Within DFT (r2SCAN), ScGe3 (Cmcm, No. 63) is found to have a B0 of 86 GPa. Ag2MgSiTe4 (I-42m, No. 121) was studied in DFT-PBEsol, where its B0 equals 46 GPa. AuPd5Sc4 (C2/m, No. 12) was studied in DFT (r2SCAN), where its B0 equals 125 GPa. Within DFT (r2SCAN), MgLa2O4 (I4/mmm, No. 139) is found to have a B0 of 149 GPa. Ag2Pd6S (Fm-3m, No. 225) was studied in DFT (r2SCAN), where its B0 equals 145 GPa. B1 magnesium monosulfide was studied in DFT (r2SCAN), where its B0 equals 80 GPa. As measured, it has a bulk modulus of 78.9 GPa (powder, high-pressure equation of state). Y4SrSe5 (R-3m, No. 166) was studied in r2SCAN+rVV10, where its B0 equals 76 GPa. ZnIrLaCa (Amm2, No. 38) was studied in hybrid DFT (HSE06), where its B0 equals 58 GPa.